According to r2SCAN+rVV10, BaMg$_2$MnSe$_4$ (space group #63) has an average volume per atom of 24.4 A^3/atom. According to MACE-MPA-0 (machine-learned potential), LaF$_3$ (space group #194) (under uniaxial strain of +2% in the [0001] direction) has an average volume per atom of 14.2 A^3/atom. Measurements on unstrained LaF3 (P63/mmc) find a volume of 13.70 Å³/atom (diffraction). According to r2SCAN+rVV10, Rb$_2$ScPuSe$_4$ (space group #10) has an average volume per atom of 29.5 A^3/atom. At the DFT-r2SCAN level, YB$_3$O$_6$ (space group #5) shows an average volume per atom of 11.8 A^3/atom. At the DFT-r2SCAN level, MoNi$_5$Pt$_6$ (space group #71) shows an average volume per atom of 13.4 A^3/atom. At the DFT-r2SCAN level, Ir$_7$Sn (space group #225) shows an average volume per atom of 14.8 A^3/atom. At the rVV10 level, PF$_3$ (space group #40) (at 1.5 GPa) shows an average volume per atom of 14.9 A^3/atom. At the DFT-HSE06 level, ZrNiCu4 (space group F-43m) shows an average volume per atom of 13.2 A^3/atom. According to DFT-r2SCAN, Ta2Pd3Se8 (space group Pbam) has an average volume per atom of 23.5 A^3/atom. According to DFT-PBEsol, NbNi2 (space group Immm) (+3.6% biaxial strain in the (001) plane) has an average volume per atom of 13.2 A^3/atom. According to DFT-HSE06, Ga$_6$SbAs$_5$ (space group #8) has an average volume per atom of 24.2 A^3/atom. At the EAM (force field) level, Zr$_4$AgCu (space group #123) (remark: doubtful: it relaxed to a cell whose proportions differ from the given one's by over 8%) shows an average volume per atom of 19.9 A^3/atom. According to DFT-r2SCAN, Cm(SO$_4$)(OH) (space group #14) has an average volume per atom of 11.4 A^3/atom. According to BEEF-vdW, Lu$_2$Sc$_3$AgSe$_8$ (space group #160) has an average volume per atom of 27.3 A^3/atom. At the DFT-PBEsol level, Co$_3$CuAl$_4$ (space group #123) shows an average volume per atom of 11.6 A^3/atom. According to DFT-r2SCAN, Ag$_{16}$Mg$_7$InO$_{32}$ (space group #82) has an average volume per atom of 11.5 A^3/atom.